PET-OMat-S (machine-learned potential) gives YScGa2N4 [No. 99] a V/N of 11.8 Å3/atom. r²SCAN gives RbAlF4 [Pmmn] a V/N of 13.6 Å3/atom. Experimentally, RbAlF4 (Pmmn) has a volume of 13.63 Å³/atom (diffraction). PBE predicts that ScInAlN3 [No. 107] has a V/N of 11.2 Å3/atom. vdW-DF-cx predicts that galena (lead monosulfide) [No. 225] has a V/N of 26.5 Å3/atom. In experiments on PbS (Fm-3m), the volume is 25.86 Å³/atom (120 K, diffraction). r²SCAN gives Zr5Cu3 [No. 193] a V/N of 18.8 Å3/atom. r²SCAN predicts that La2AgSBr5 [No. 8] has a V/N of 30.6 Å3/atom. r²SCAN+rVV10 gives Cs3Cu2O4 [Cmcm] a V/N of 19.7 Å3/atom. r²SCAN predicts that B2 cobalt monoaluminide [No. 221] (+0.75% biaxial strain in the (111) plane) has a V/N of 11.4 Å3/atom. PET-OMAD-S (machine-learned potential) gives L12 NbRh3 a V/N of 14.2 Å3/atom. Experiment gives NbRh3 (Pm-3m) a volume of 14.34 Å³/atom (diffraction). r²SCAN gives HgCd4O5 [No. 87] a V/N of 13.3 Å3/atom. r²SCAN gives θ-CuGa2 [No. 123] a V/N of 15.2 Å3/atom. Experiment gives it a volume of 15.59 Å³/atom (diffraction). r²SCAN+U predicts that CsFeCr2O8 [No. 12] has a V/N of 17.0 Å3/atom. PBEsol gives wolfram (-2% biaxial strain in the (001) plane) a V/N of 15.3 Å3/atom. When unstrained W (Im-3m) is measured, the volume is 15.85 Å³/atom (298 K, diffraction). vdW-DF-cx predicts that KCaBiI6 [No. 146] has a V/N of 44.5 Å3/atom. LDA gives BaMg2Bi2 [No. 164] a V/N of 32.3 Å3/atom. In experiments on it, the volume is 33.63 Å³/atom (diffraction). r²SCAN predicts that Hf2PdH2 [No. 139] has a V/N of 12.5 Å3/atom. r²SCAN predicts that defect chalcopyrite cadmium aluminum sulfide has a V/N of 22.7 Å3/atom. Experiment gives it a volume of 22.82 Å³/atom (diffraction). PBEsol gives ThCr2Si2-type SrCo2Si2 a V/N of 15.9 Å3/atom. r²SCAN predicts that Lu2O2(SO3) [No. 9] has a V/N of 12.1 Å3/atom. PBEsol predicts that CaGaSnH [No. 156] has a V/N of 19.6 Å3/atom. Measurements on it find a volume of 20.68 Å³/atom (diffraction). PBEsol predicts that La4Si2PSe2 [No. 164] has a V/N of 25.1 Å3/atom. r²SCAN predicts that K2InAlF8 [No. 1] has a V/N of 15.4 Å3/atom. EAM (force field) predicts that C15 ZrMo2 (-2.4% biaxial strain in the (001) plane) has a V/N of 17.6 Å3/atom. Measurements on unstrained ZrMo2 (Fd-3m) find a volume of 18.36 Å³/atom (diffraction). r²SCAN predicts that RbZnScF6 [No. 129] has a V/N of 15.1 Å3/atom. r²SCAN gives CsGaH4 [No. 198] a V/N of 19.6 Å3/atom. r²SCAN gives BaCo2Ge2 [No. 139] a V/N of 19.6 Å3/atom. PW91 gives Ca3GeP [Pm-3m] a V/N of 31.1 Å3/atom. r²SCAN+rVV10 predicts that NaBa7N2 [No. 187] has a V/N of 45.4 Å3/atom. r²SCAN gives OsAsP [No. 31] a V/N of 15.9 Å3/atom. PBEsol predicts that zinc monoselenide has a V/N of 22.4 Å3/atom. Experiment gives it a volume of 22.55 Å³/atom (diffraction). PBEsol gives rock-salt rubidium fluoride a V/N of 22.1 Å3/atom. Experiment gives it a volume of 22.43 Å³/atom (diffraction). PBEsol predicts that KCO2(NO3) [No. 38] has a V/N of 18.1 Å3/atom.